First-principles data

| crystal | symmetry | system | theory | remark | result | observed |
|---|---|---|---|---|---|---|
| hexagonal lanthanum oxide | #164 | - | DFT-r2SCAN | without LO-TO splitting | highest phonon wavenumber at q = 0 (without LO–TO splitting) 441 cm-1 | highest zone-centre phonon 408 cm⁻¹ (single crystal, Raman spectroscopy) |
| CsMnCl3 | R-3m | - | r²SCAN+U+rVV10 | - | r.m.s. amplitude of thermal vibration of Cs along the c-axis at T = 298 K 0.171 Å; square root of the mean-square displacement (MSD) of Cs along an axis normal to c at 298 K 0.146 Å; r.m.s. amplitude of thermal vibration of Mn along the c-axis at T = 298 K 0.110 Å; square root of the mean-square displacement (MSD) of Mn along an axis normal to c at 298 K 0.126 Å; r.m.s. amplitude of thermal vibration of Cl along the c-axis at T = 298 K 0.141 Å; square root of the mean-square displacement (MSD) of Cl along an axis normal to c at 298 K 0.141 Å | - |
| MnTeS4 | P2/m | - | r²SCAN+rVV10 | - | Drude plasma energy ħΩ_p 0.37 eV; root-mean-square Fermi velocity 1.81 ×10⁵ m/s; ρ0λ product 768 ×10⁻¹⁶ Ω m²; ωp,min 0.19 eV; plasma frequency along the direction where it is highest 0.50 eV; resistivity–mean free path product along the best axis 484 ×10⁻¹⁶ Ω m² | - |
| kyanite (Al2SiO5) | - | Ti replacing Al (Ti_Al), site multiplicity 2, Wyckoff letter i, coordinates 0.45, 0.7, 0.7 | DFT-HSE06 | - | (0/1+) charge transition level above the VBM 3.41 eV; (0/1+) charge transition level below the CBM 4.31 eV; (1−/0) charge transition level above the VBM 6.03 eV; (1−/0) charge transition level below the CBM 1.69 eV | - |
| Gd2Rb2Te3S | #156 | - | r²SCAN+rVV10 | - | average Rb Bader charge 0.78 e; average Gd Bader charge 1.81 e; average Te Bader charge -1.26 e; average S Bader charge -1.40 e | - |
| InBi3 | Im-3m | - | r²SCAN+rVV10 | - | shear modulus 20 GPa; Young's modulus E 52 GPa | - |
| Y4AsPTe2 | #10 | - | r²SCAN+rVV10 | - | bulk modulus B 77 GPa | - |
| Ga4Se4TeS | #44 | 1/1 superlattice | DFT-PBEsol | - | reciprocal of the direction-averaged inverse hole effective mass 0.395 mₑ; VRH shear modulus G 15.20 GPa; Hill-averaged Young's modulus 37.91 GPa; maximum zone-centre phonon frequency ω_max of the modelled cell 380.5 cm-1; median optical transition energy 4.868 eV; polycrystalline Poisson's ratio ν (Hill average) 0.247 | - |
| zeta-Mn2N | Pbcn | - | DFT-r2SCAN | - | largest local spin moment inside an integration sphere 3.20 Bohr magnetons; energy of the lowest competing magnetic order relative to the lowest altermagnetic order -36 meV per magnetic atom | ordered moment 1.6 μB (orthorhombic, for Mn, 120 K) |
| CrP2O7 | #14 | - | r²SCAN+U | - | magnetic moment on the chromium atom 1.75 Bohr magnetons | - |
| Ga3InCu2 | #115 | - | DFT-r2SCAN | - | Re εr at 633 nm wavelength -5.0; optical dielectric constant (imaginary part, 633 nm) 34 | - |
| MgIrNbO6 | P42nm | - | DFT-r2SCAN | - | elastic constant C11 250 GPa; elastic constant C12 173 GPa; elastic constant C13 141 GPa; elastic constant C33 341 GPa; elastic constant C44 97.6 GPa; elastic constant C66 185 GPa | - |
| PtSr2Ge3 | #69 | - | DFT-r2SCAN | - | n(Pt 5d) per atom summed over filled states 9.2; normalized first moment of the occupied Pt 5d projected density of states about EF -3.22 eV; n(Ge 4s) per atom summed over filled states 1.5; normalized first moment of the occupied Ge 4s projected density of states about EF -8.62 eV; n(Ge 4p) per atom summed over filled states 3.2; normalized first moment of the occupied Ge 4p projected density of states about EF -2.74 eV | - |
| hafnium germanate | #88 | biaxial ε∥ = -1.2%, (001) plane | DFT (LDA) | - | theoretical minimum direct band gap 4.552 eV | - |
| Sn4AlLa2Li3 | #115 | - | DFT-r2SCAN | - | lightness (L*) 77; CIELAB red-green coordinate a* 1; CIELAB b* -4; C* value in CIELAB color space 4 | - |
| zinc indium selenide | #160 | biaxial ε∥ = +2%, (0001) plane | HSE06+D3 | - | lattice parameter a 4.125 Å; c-axis lattice parameter 38.30 Å; density 5.392 g cm⁻³; ⟨dNN⟩ 2.576 Å; min. Se–1NN distance 2.449 Å; longest Se bond length in the first coordination shell 2.848 Å | unstrained ZnIn2Se4 (defect chalcopyrite, I-4): density 5.44 g/cm³ |
| AlIrHfCa | #216 | - | DFT (LDA) | - | cell volume per atom 17.1 Å³/atom | - |
| Ti2BaKO6 | #225 | - | DFT-PBEsol | without LO-TO splitting | highest phonon wavenumber at q = 0 (without LO–TO splitting) 751 cm-1 | - |
| Ge3Si | #51 | As replacing Ge (As_Ge) (site 1 of 3), 1 of 24 replaced | PET-MAD-S 1.6 (machine-learned potential) | - | ΔE_sub 0.39 eV | - |
| PtPb2Br8 | #12 | - | r²SCAN+rVV10 | - | energy above the hull (EAH) 65 meV atom⁻¹; cohesive energy per atom 2.88 eV/atom; density 5.87 g cm⁻³; E_form (SOC) -0.630 eV/atom | - |
| ZnSiP | #8 | at a temperature of 300 K | r²SCAN+rVV10 | - | heat-carrier mean free path (median) 27 nm; median velocity of the phonons responsible for heat conduction 3.4 km/s; median τ of heat-carrying phonons 7.2 ps | - |
| KBaAs | F-43m | - | r²SCAN+rVV10 | - | bulk modulus B 25 GPa | - |
| C28H12F4N4O2S2 | #2 | P = 4 GPa | r²SCAN+D3(BJ)-ATM | doubtful | reciprocal of the direction-averaged inverse hole effective mass 0.899 mₑ | - |
| La2PTe | R3m | (11-20) surface, 17.0 Å film | PET-OMat-S (machine-learned potential) | - | surface formation energy 0.84 J/m^2 | - |
| Co4FeTi5 | #123 | - | DFT-r2SCAN | - | shortest Ti–Co bond length 2.57 Å; shortest Ti–Fe bond length 2.57 Å | - |
| SnCrAgS4(110) surface | #74 | terminated by half a plane of Ag, with S beneath | DFT-r2SCAN | - | sphere-integrated magnetic moment of the topmost chromium atoms 2.67 Bohr magnetons | - |
| CaRe on amorphous Al2O3 | - | - | DFT-r2SCAN | a learned potential made the glass | vacuum work function of the electrode cleaved from the insulator 2.754 eV; unrelaxed work of separation 2.658 J/m^2 | - |
| Sc2BeCeN4 | #63 | - | DFT-r2SCAN | - | energy above the hull (EAH) 31 meV atom⁻¹; cohesive energy per atom 6.15 eV/atom; density 5.43 g cm⁻³ | - |
| GaNi2Ti2Sb | #122 | at a temperature of 300 K | DFT-r2SCAN | - | phonon frequency below which 50% of the heat is carried 75 cm-1; phonon frequency below which 90% of the heat is carried 143 cm-1 | - |
| lithium hydroxide | #129 | - | r²SCAN+rVV10 | - | ratio of bulk to shear moduli (K/G) 2.09; compressional wave velocity 5.18 km/s; transverse sound velocity 2.80 km/s; Debye velocity 3.13 km/s; Debye temperature TD 456 K; κ_min 1.4 W/mK | - |
| LiAg2Sb | #194 | - | vdW-DF-cx | - | formation energy from the elements -0.10 eV/atom | - |
| hP12-tungsten diboride | - | neutral vacancy on the W sublattice (V_W), at the W-rich extreme | DFT-r2SCAN | - | defect formation enthalpy ΔHf 1.60 eV | - |